First-principles data

formula  space group  system  functional  result  experiment
B2 Fe4 V9  Cmmm  double counting: fixed, bands: r2scan, kelvin: 600  r2SCAN+DMFT at 600 K with a fixed double counting  magnetic-ion character at the poorer band edge in DMFT, set to 0 if gapless or if a wide band determines the gap 0.00 %; electronic heat capacity coefficient by DMFT 72 mJ/(mol K²)  -
Ag1 Pd3 Sn4 Y2  P-4m2  -  r²SCAN  E<sub>hull</sub> 60 meV atom⁻¹; cohesive energy per atom 4.28 eV atom⁻¹; density of states at the Fermi level 0.41 per eV per atom; bare electronic specific heat coefficient γ 9.7 mJ/(mol K²); mass per unit volume 8.20 g/cm³; formation energy with SOC -0.636 eV atom⁻¹  -
Al1 In4 Mg5  P4/mmm  -  r²SCAN  E<sub>hull</sub> 60 meV atom⁻¹; cohesive energy per atom 2.23 eV atom⁻¹; density of states at the Fermi level 0.38 per eV per atom; bare electronic specific heat coefficient γ 9.0 mJ/(mol K²); mass per unit volume 4.58 g/cm³  -
LiBa3Re2O9  P-3m1  -  r²SCAN  E<sub>hull</sub> 14 meV atom⁻¹; cohesive energy per atom 5.72 eV atom⁻¹; density of states at the Fermi level 0.13 per eV per atom; bare electronic specific heat coefficient γ 4.5 mJ/(mol K²); mass per unit volume 7.80 g/cm³; formation energy with SOC -2.494 eV atom⁻¹  -
HfFeIrGa  F-43m  -  PBEsol+DMFT  γ 1.404 mJ/(mol K²)  -
Al4 Co5 Si1  P4/mmm  -  PBEsol+DMFT  γ 23.87 mJ/(mol K²)  -
Cu4 In2 Ti3  P-3m1  -  r²SCAN  E<sub>hull</sub> 31 meV atom⁻¹; cohesive energy per atom 3.99 eV atom⁻¹; density of states at the Fermi level 0.37 per eV per atom; bare electronic specific heat coefficient γ 7.83 mJ/(mol K²); mass per unit volume 7.59 g/cm³  -
Ta2Fe3Co  P63/mmc  (10-10) surface, 8.1 Å film  PBEsol+DMFT  γ 76.92 mJ/(mol K²)  -
Bi1 Eu1 F1 O2  P2<sub>1</sub>/m  -  r²SCAN  E<sub>hull</sub> 95 meV atom⁻¹; cohesive energy per atom 4.73 eV atom⁻¹; density of states at the Fermi level 0.90 per eV per atom; bare electronic specific heat coefficient γ 10.65 mJ/(mol K²); mass per unit volume 7.38 g/cm³; formation energy with SOC -2.462 eV atom⁻¹  -
scheelite-type LuVO4  I41/a  -  r²SCAN  constant-volume heat capacity (Cv, 50 K) 16.8 J/(mol K); constant-volume heat capacity (Cv, 100 K) 46.8 J/(mol K); constant-volume heat capacity (Cv, 200 K) 87.6 J/(mol K); constant-volume heat capacity (Cv, 298 K) 110.4 J/(mol K); constant-volume heat capacity (Cv, 600 K) 136.2 J/(mol K); constant-volume heat capacity (Cv, 1000 K) 144.6 J/(mol K)  -
B2 N1 P1  I-42d  -  r²SCAN  lowest optical phonon frequency at Γ (imaginary shown as negative) 412.2 cm^-1; mean linear expansion coefficient α at 300 K 2.811 ppm/°C; in-plane (⊥ c) coefficient of linear thermal expansion at 300 K 2.677 ppm/°C; c-axis coefficient of thermal expansion (CTE) at 300 K 3.080 ppm/°C; heat-capacity-weighted average of the mode Grüneisen parameters at 300 K 0.860; isobaric heat capacity at 300 K 49.48 J/(mol K)  -
YAgIn2  P4/mmm  -  r²SCAN  E<sub>hull</sub> 50 meV atom⁻¹; cohesive energy per atom 3.37 eV atom⁻¹; density of states at the Fermi level 0.58 per eV per atom; bare electronic specific heat coefficient γ 5.48 mJ/(mol K²); mass per unit volume 7.66 g/cm³  -
Ag6 As2 Ba1  P4/mmm  -  r²SCAN  E<sub>hull</sub> 24 meV atom⁻¹; cohesive energy per atom 3.08 eV atom⁻¹; density of states at the Fermi level 0.26 per eV per atom; bare electronic specific heat coefficient γ 5.40 mJ/(mol K²); mass per unit volume 8.19 g/cm³  -
C1 La1 Si2 V2  P4/mmm  -  r²SCAN  E<sub>hull</sub> 41 meV atom⁻¹; cohesive energy per atom 5.71 eV atom⁻¹; density of states at the Fermi level 0.41 per eV per atom; bare electronic specific heat coefficient γ 5.76 mJ/(mol K²); mass per unit volume 5.48 g/cm³  -
Cr2 Pt9 Sb1  P4/mmm  -  r²SCAN  E<sub>hull</sub> 36 meV atom⁻¹; cohesive energy per atom 5.33 eV atom⁻¹; density of states at the Fermi level 1.00 per eV per atom; bare electronic specific heat coefficient γ 28.2 mJ/(mol K²); mass per unit volume 17.78 g/cm³; formation energy with SOC -0.256 eV atom⁻¹  -
Ni1 Sb2 Ti5  I4/mcm  -  r²SCAN  E<sub>hull</sub> 15 meV atom⁻¹; cohesive energy per atom 4.65 eV atom⁻¹; density of states at the Fermi level 0.90 per eV per atom; bare electronic specific heat coefficient γ 17.04 mJ/(mol K²); mass per unit volume 6.51 g/cm³; formation energy with SOC -0.508 eV atom⁻¹  -
Ag1 Mn3 S8 Sn2  R3m  -  r²SCAN  E<sub>hull</sub> 64 meV atom⁻¹; cohesive energy per atom 3.71 eV atom⁻¹; density of states at the Fermi level 0.37 per eV per atom; bare electronic specific heat coefficient γ 12.3 mJ/(mol K²); mass per unit volume 4.31 g/cm³; formation energy with SOC -0.655 eV atom⁻¹  -
Nb1 Ru2 Zr1  Fm-3m  (110) surface, 6.7 Å thick layer  PBEsol+DMFT  γ 7.316 mJ/(mol K²)  -
NaGdO2  I41/amd  -  r²SCAN  constant-volume heat capacity (Cv, 50 K) 16.0 J/(mol K); constant-volume heat capacity (Cv, 100 K) 40.8 J/(mol K); constant-volume heat capacity (Cv, 200 K) 72.8 J/(mol K); constant-volume heat capacity (Cv, 298 K) 85.2 J/(mol K); constant-volume heat capacity (Cv, 600 K) 95.6 J/(mol K); constant-volume heat capacity (Cv, 1000 K) 98.4 J/(mol K)  -
Al1 Hf3 V8  R3m  -  r²SCAN  E<sub>hull</sub> 88 meV atom⁻¹; cohesive energy per atom 5.01 eV atom⁻¹; density of states at the Fermi level 1.06 per eV per atom; bare electronic specific heat coefficient γ 30.0 mJ/(mol K²); mass per unit volume 8.27 g/cm³; formation energy with SOC -0.008 eV atom⁻¹  -
rhabdophane-type CePO<sub>4</sub>  -  -  r2SCAN+U  constant-volume heat capacity (Cv, 50 K) 19.8 J/(mol K); constant-volume heat capacity (Cv, 100 K) 48.6 J/(mol K); constant-volume heat capacity (Cv, 200 K) 82.2 J/(mol K); constant-volume heat capacity (Cv, 298 K) 102.0 J/(mol K); constant-volume heat capacity (Cv, 600 K) 130.8 J/(mol K); constant-volume heat capacity (Cv, 1000 K) 141.6 J/(mol K)  CePO4 (P21/c): heat capacity 106.4 J/(mol K) (298 K, calorimetry)
Co2 Mg3 Nd4  P2/m  -  r²SCAN  E<sub>hull</sub> 35 meV atom⁻¹; density of states at the Fermi level 0.82 per eV per atom; bare electronic specific heat coefficient γ 17.28 mJ/(mol K²); mass per unit volume 5.45 g/cm³; total mag. moment w/o 4f contribution 0.00 μB per formula unit  -
Cl2 O1 Tc1  Immm  -  r2SCAN+rVV10  E<sub>hull</sub> 76 meV atom⁻¹; cohesive energy per atom 4.25 eV atom⁻¹; density of states at the Fermi level 0.41 per eV per atom; bare electronic specific heat coefficient γ 3.92 mJ/(mol K²); mass per unit volume 4.13 g/cm³  -
Ga1 Ni1 O3  P-1  -  r2SCAN+U  vibrational entropy at 50 K 2.5 J/(mol K); vibrational entropy at 100 K 13.5 J/(mol K); vibrational entropy at 200 K 46.5 J/(mol K); vibrational entropy at 298 K 79.0 J/(mol K); vibrational entropy at 600 K 152.5 J/(mol K); vibrational entropy at 1000 K 212.5 J/(mol K)  -
Th  Fm-3m  -  PBEsol with spin–orbit coupling  London penetration depth λ<sub>L</sub> 36 nm; coherence length 1000 nm; Sommerfeld constant γ including the electron-phonon factor (1 + λ) 4.3 mJ/(K² mol of formula units); total DOS at the Fermi level (both spins) 1.23 per eV per atom; ω<sub>p</sub> 6.7 eV; rms Fermi velocity 0.64 ×10⁶ m/s  Sommerfeld coefficient 4.32 mJ/(mol K²) (α, A1)
Ge1 Ni3  Pmmn  -  r2SCAN, harmonic, at constant volume  harmonic heat capacity at 298 K by r2SCAN 92.4 J/(mol K)  -
Fe3 O8 Te1  P2  -  r2SCAN+U  constant-volume heat capacity (Cv, 50 K) 18 J/(mol K); constant-volume heat capacity (Cv, 100 K) 73 J/(mol K); constant-volume heat capacity (Cv, 200 K) 170 J/(mol K); constant-volume heat capacity (Cv, 298 K) 223 J/(mol K); constant-volume heat capacity (Cv, 600 K) 276 J/(mol K); constant-volume heat capacity (Cv, 1000 K) 290 J/(mol K)  -
Au4 Bi3 Sb1  Pm-3m  -  r2SCAN+rVV10  E<sub>hull</sub> 44 meV atom⁻¹; cohesive energy per atom 3.18 eV atom⁻¹; density of states at the Fermi level 0.48 per eV per atom; bare electronic specific heat coefficient γ 9.12 mJ/(mol K²); mass per unit volume 13.03 g/cm³  -
Ga1 P2 S3 Sc6  C2/m  -  r²SCAN  E<sub>hull</sub> 45 meV atom⁻¹; cohesive energy per atom 5.29 eV atom⁻¹; density of states at the Fermi level 0.27 per eV per atom; bare electronic specific heat coefficient γ 7.8 mJ/(mol K²); mass per unit volume 3.69 g/cm³  -
La2 Mg1 Y2  C2/m  -  r²SCAN  E<sub>hull</sub> 90 meV atom⁻¹; cohesive energy per atom 3.53 eV atom⁻¹; density of states at the Fermi level 1.03 per eV per atom; bare electronic specific heat coefficient γ 12.10 mJ/(mol K²); mass per unit volume 4.77 g/cm³  -
NbRh8  I4/mmm  -  r²SCAN  E<sub>hull</sub> 20 meV atom⁻¹; cohesive energy per atom 5.79 eV atom⁻¹; density of states at the Fermi level 0.96 per eV per atom; bare electronic specific heat coefficient γ 20.25 mJ/(mol K²); mass per unit volume 11.99 g/cm³  -
Mg1 Pd1 Pt1 Ti1  F-43m  -  PBEsol+DMFT  γ 9.312 mJ/(mol K²)  -